Computed values

NaReO4 (I41/a) was studied in r²SCAN+rVV10, where its bulk modulus B_0 equals 38 GPa.
hexagonal LaPdP (#194) was studied in DFT-r2SCAN, where its calculated density equals 7.24 g/cm3, its cohesive energy (E_coh) equals 5.25 eV per atom and its D(E_F) equals 0.16 per eV per atom.
hexagonal Ti3Al (#194) was studied in DFT-r2SCAN, where its shear modulus G equals 65 GPa and its elastic modulus (E) equals 166 GPa. Experimentally, Ti3Al (P63/mmc) has a shear modulus of 59 GPa and a Young's modulus of 144.7 GPa.
Within r²SCAN+rVV10, chalcopyrite CdSnP2 (I-42d) is found to have a calculated density of 4.82 g/cm3, an energy above the convex hull of competing phases of -31 meV/atom and a cohesive energy (E_coh) of 3.14 eV per atom. When it is measured, the density is 4.853 g/cm³ (chalcopyrite, X-ray).